Computed values

YAu4In (P4/mmm)
functional: r2SCAN
energy above hull: 90 meV/atom
cohesive energy: 3.88 eV/atom
states at Fermi level: 0.37 per eV per atom
unenhanced Sommerfeld coefficient: 5.22 mJ/(mol K²)
density: 13.57 g/cm³
formation energy with spin-orbit coupling: -0.510 eV/atom

orthorhombic Al3O3N (Pnma)
functional: r2SCAN
isochoric heat capacity (50 K): 2.1 J/(mol K)
isochoric heat capacity (100 K): 19.6 J/(mol K)
isochoric heat capacity (200 K): 72.8 J/(mol K)
isochoric heat capacity (298 K): 109.9 J/(mol K)
isochoric heat capacity (600 K): 153.3 J/(mol K)
isochoric heat capacity (1000 K): 166.6 J/(mol K)

tetragonal TiTaC2 (P4/mmm)
functional: r2SCAN
energy above hull: 0.0 meV/atom
cohesive energy: 7.87 eV/atom
states at Fermi level: 0.29 per eV per atom
unenhanced Sommerfeld coefficient: 2.68 mJ/(mol K²)
density: 9.85 g/cm³
formation energy with spin-orbit coupling: -0.901 eV/atom

hexagonal Ti4C2GeZn (P-6m2)
functional: PBEsol+DMFT
electronic heat capacity coefficient γ: 8.792 mJ/(mol K²)

rhombohedral ZnMnF6 (R-3)
functional: r2SCAN+U
vibrational entropy (50 K): 11.2 J/(mol K)
vibrational entropy (100 K): 44.8 J/(mol K)
vibrational entropy (200 K): 116.0 J/(mol K)
vibrational entropy (298 K): 174.4 J/(mol K)
vibrational entropy (600 K): 297.6 J/(mol K)
vibrational entropy (1000 K): 396.0 J/(mol K)

anti-K2NiF4-type K4OBr2
functional: r2SCAN+rVV10
isochoric heat capacity (50 K): 91.0 J/(mol K)
isochoric heat capacity (100 K): 133.7 J/(mol K)
isochoric heat capacity (200 K): 159.6 J/(mol K)
isochoric heat capacity (298 K): 167.3 J/(mol K)
isochoric heat capacity (600 K): 172.9 J/(mol K)
isochoric heat capacity (1000 K): 173.6 J/(mol K)

trigonal HfTiSnC (P-3m1)
functional: r2SCAN
energy above hull: 20 meV/atom
cohesive energy: 6.28 eV/atom
states at Fermi level: 0.47 per eV per atom
unenhanced Sommerfeld coefficient: 4.44 mJ/(mol K²)
density: 9.19 g/cm³
formation energy with spin-orbit coupling: -0.798 eV/atom

trigonal Ni2AgIn2 (P3m1)
functional: PBEsol+DMFT
electronic heat capacity coefficient γ: 8.440 mJ/(mol K²)

orthorhombic Pd6Au5Sn (Immm)
functional: r2SCAN
energy above hull: 5 meV/atom
cohesive energy: 3.99 eV/atom
states at Fermi level: 0.25 per eV per atom
unenhanced Sommerfeld coefficient: 7.1 mJ/(mol K²)
density: 14.7 g/cm³
formation energy with spin-orbit coupling: -0.243 eV/atom

triclinic CuAsN2 (P1)
functional: PBEsol+DMFT
electronic heat capacity coefficient γ: 3.184 mJ/(mol K²)

tetragonal HfTaC2 (P4/mmm)
functional: r2SCAN
energy above hull: 27 meV/atom
cohesive energy: 8.29 eV/atom
states at Fermi level: 0.26 per eV per atom
unenhanced Sommerfeld coefficient: 2.40 mJ/(mol K²)
density: 13.59 g/cm³
formation energy with spin-orbit coupling: -0.901 eV/atom
measured: Ta0.5Hf0.5C (alloy, rock salt, Fm-3m): density = 13.6 g/cm³ (X-ray diffraction)

monoclinic AgTiTeO6 (C2/c)
functional: r2SCAN
isochoric heat capacity (50 K): 27.0 J/(mol K)
isochoric heat capacity (100 K): 66.6 J/(mol K)
isochoric heat capacity (200 K): 128.7 J/(mol K)
isochoric heat capacity (298 K): 166.5 J/(mol K)
isochoric heat capacity (600 K): 206.1 J/(mol K)
isochoric heat capacity (1000 K): 217.8 J/(mol K)

monoclinic Ti4Pt2Zn5 (P2/m)
functional: r2SCAN
energy above hull: 107 meV/atom
cohesive energy: 3.86 eV/atom
states at Fermi level: 0.50 per eV per atom
unenhanced Sommerfeld coefficient: 13.0 mJ/(mol K²)
density: 8.84 g/cm³
formation energy with spin-orbit coupling: -0.454 eV/atom

tetragonal MgIn2S4 (I-42m)
functional: r2SCAN+rVV10
isochoric heat capacity (50 K): 46.9 J/(mol K)
isochoric heat capacity (100 K): 89.6 J/(mol K)
isochoric heat capacity (200 K): 139.3 J/(mol K)
isochoric heat capacity (298 K): 156.8 J/(mol K)
isochoric heat capacity (600 K): 170.1 J/(mol K)
isochoric heat capacity (1000 K): 172.9 J/(mol K)

monoclinic MgIrCl6 (C2)
functional: r2SCAN+rVV10
energy above hull: 0.0 meV/atom
cohesive energy: 3.42 eV/atom
states at Fermi level: 0.61 per eV per atom
unenhanced Sommerfeld coefficient: 11.52 mJ/(mol K²)
density: 3.90 g/cm³
formation energy with spin-orbit coupling: -1.278 eV/atom

monoclinic Ba8AgSn2 (C2/m)
functional: r2SCAN
energy above hull: 38 meV/atom
cohesive energy: 2.76 eV/atom
states at Fermi level: 0.36 per eV per atom
unenhanced Sommerfeld coefficient: 9.3 mJ/(mol K²)
density: 4.70 g/cm³
formation energy with spin-orbit coupling: -0.431 eV/atom

cubic Eu3PbN (Pm-3m)
functional: r2SCAN+rVV10
energy above hull: 0.0 meV/atom
cohesive energy: 4.05 eV/atom
states at Fermi level: 1.89 per eV per atom
unenhanced Sommerfeld coefficient: 22.25 mJ/(mol K²)
density: 8.91 g/cm³
formation energy with spin-orbit coupling: -1.064 eV/atom

hexagonal PdAl2 (P-62m)
functional: PBEsol+DMFT
electronic heat capacity coefficient γ: 2.205 mJ/(mol K²)

Na5Tb4Si4O16F (I-4)
functional: r2SCAN
vibrational entropy (50 K): 39 J/(mol K)
vibrational entropy (100 K): 159 J/(mol K)
vibrational entropy (200 K): 408 J/(mol K)
vibrational entropy (298 K): 609 J/(mol K)
vibrational entropy (600 K): 1044 J/(mol K)
vibrational entropy (1000 K): 1404 J/(mol K)

orthorhombic Co2Sn2Ge (Pmma)
functional: PET-MAD, harmonic, at constant volume, on a structure that the potential relaxed and DFT didn't
harmonic heat capacity at 298 K by a learned potential: 117.0 J/(mol K)

orthorhombic CaSi2B2O8 (Pnma)
functional: r2SCAN
vibrational entropy (50 K): 5 J/(mol K)
vibrational entropy (100 K): 29 J/(mol K)
vibrational entropy (200 K): 92 J/(mol K)
vibrational entropy (298 K): 155 J/(mol K)
vibrational entropy (600 K): 315 J/(mol K)
vibrational entropy (1000 K): 460 J/(mol K)
measured: standard entropy = 155.3 J/(mol K) (298.15 K, evaluated compilation)

hexagonal VS (P-6m2)
functional: r2SCAN
mean linear thermal expansion coefficient at 300 K: 8.622 10⁻⁶/K
mean Grüneisen parameter at 300 K: 1.677
heat capacity at constant pressure at 300 K: 43.46 J/(mol K)
entropy at 298.15 K: 39.62 J/(mol K)
measured: VS (phase not stated): standard entropy = 60.7 J/(mol K) (298 K)

delta′-Ti2N
functional: r2SCAN
energy above hull: 16 meV/atom
cohesive energy: 6.16 eV/atom
states at Fermi level: 0.41 per eV per atom
unenhanced Sommerfeld coefficient: 2.88 mJ/(mol K²)
density: 4.83 g/cm³
measured: Ti2N (P42/mnm): density = 4.91 g/cm³ (X-ray density)

LaCoNiAs2 (P4/nmm)
functional: r2SCAN
cohesive energy: 4.64 eV/atom
states at Fermi level: 0.50 per eV per atom
unenhanced Sommerfeld coefficient: 5.85 mJ/(mol K²)
density: 8.05 g/cm³

tetragonal NbIr8 (I4/mmm)
functional: r2SCAN
energy above hull: 53 meV/atom
cohesive energy: 7.30 eV/atom
states at Fermi level: 0.76 per eV per atom
unenhanced Sommerfeld coefficient: 16.02 mJ/(mol K²)
density: 20.73 g/cm³
formation energy with spin-orbit coupling: -0.253 eV/atom

monoclinic AgCuGaF6 (C2/c)
functional: r2SCAN
isochoric heat capacity (50 K): 50.4 J/(mol K)
isochoric heat capacity (100 K): 102.6 J/(mol K)
isochoric heat capacity (200 K): 164.7 J/(mol K)
isochoric heat capacity (298 K): 191.7 J/(mol K)
isochoric heat capacity (600 K): 215.1 J/(mol K)
isochoric heat capacity (1000 K): 221.4 J/(mol K)

orthorhombic Pd14PtSe (Amm2)
functional: r2SCAN
energy above hull: 78 meV/atom
cohesive energy: 4.08 eV/atom
states at Fermi level: 1.32 per eV per atom
unenhanced Sommerfeld coefficient: 49.8 mJ/(mol K²)
density: 12.05 g/cm³
formation energy with spin-orbit coupling: 0.015 eV/atom

hexagonal FeAl5 (P-62m)
functional: PBEsol+DMFT
electronic heat capacity coefficient γ: 9.684 mJ/(mol K²)

Pm3Pd20P6 (Fm-3m)
functional: r2SCAN, quasi-harmonic to first order, at constant pressure, with the electrons' part, if any
heat capacity at constant pressure at 300 K by r2SCAN: 716 J/(mol K)

SrY2S3 (P-3m1)
functional: r2SCAN
energy above hull: 14 meV/atom
cohesive energy: 5.47 eV/atom
states at Fermi level: 0.30 per eV per atom
unenhanced Sommerfeld coefficient: 4.32 mJ/(mol K²)
density: 4.37 g/cm³

TaAs (I41md), at 8 GPa
functional: PBEsol
lowest optical phonon at the zone centre (negative if imaginary): 131.6 cm⁻¹
mean linear thermal expansion coefficient at 300 K: 5.049 10⁻⁶/K
mean Grüneisen parameter at 300 K: 1.457
heat capacity at constant pressure at 300 K: 46.20 J/(mol K)
entropy at 298.15 K: 57.60 J/(mol K)

tetragonal TiZn3 (P4/mmm)
functional: PBEsol+DMFT
electronic heat capacity coefficient γ: 7.724 mJ/(mol K²)